Calculated properties

At the r²SCAN+rVV10 level, AuCa<sub>2</sub>Sb (space group P4/mmm) shows an optical absorption per unit volume of a small spherical particle in water between 400 and 700 nm of 29 μm²/μm³ and an optical absorption per unit volume of a small spherical particle in water between 700 and 1350 nm of 3.2 μm²/μm³. At the PBEsol level, Fe3B4 (space group Immm) shows a phonon-limited current spin polarization P, maximized over direction of 0.00 %, an abs(mean current spin polarization), e–ph scattering only of 0.00 % and a phonon-limited resistivity along the most conductive direction at room temperature of 22.63 μΩ·cm. At the r2SCAN level, KBrO<sub>2</sub>F<sub>2</sub> (space group Cmcm) shows an energy separation between the two highest valence bands of 0.08 eV. According to r²SCAN+rVV10, HgAg<sub>2</sub>K<sub>2</sub>Cl<sub>6</sub> (space group C2/m) has an electric field gradient V<sub>zz</sub> at K of 0.50 ×10²¹ V/m², an EFG asymmetry parameter η at the K site of 0.65, an abs(C<sub>Q</sub>) for K of 0.728 MHz, a highest NQR transition frequency for K of 0.389 MHz, an electric field gradient V<sub>zz</sub> at Ag of -8.90 ×10²¹ V/m² and an EFG asymmetry parameter η at the Ag site of 0.43. According to r²SCAN+rVV10, Mo2TeSeS2 (space group P3m1) has an electron occupation of the 4p subshell per selenium atom of 4.2, a DOS-weighted average of E − E<sub>F</sub> over occupied Se 4p states of -3.97 eV, an electron occupation of the 3p subshell per sulfur atom of 4.3 and a DOS-weighted average of E − E<sub>F</sub> over occupied S 3p states of -4.47 eV. At the r2SCAN level, MgPbO<sub>3</sub> (space group R3c) (at 300 K) shows a frequency ω at which the normalized cumulative κ<sub>L</sub> of 100 nm grains reaches 50% of 77 1/cm and a frequency ω at which the normalized cumulative κ<sub>L</sub> of 100 nm grains reaches 90% of 255 1/cm. At the PBEsol level, FeBaSbO<sub>6</sub> (space group P312) (spins ferromagnetic) shows a net spin moment of 0.33 Bohr magnetons per atom. When MgTe (P63mc) is measured, the volume is 32.42 Å³/atom (diffraction). According to rev-vdW-DF2, MgTe (space group F-43m) has an atomic volume of 33.8 Å³/atom.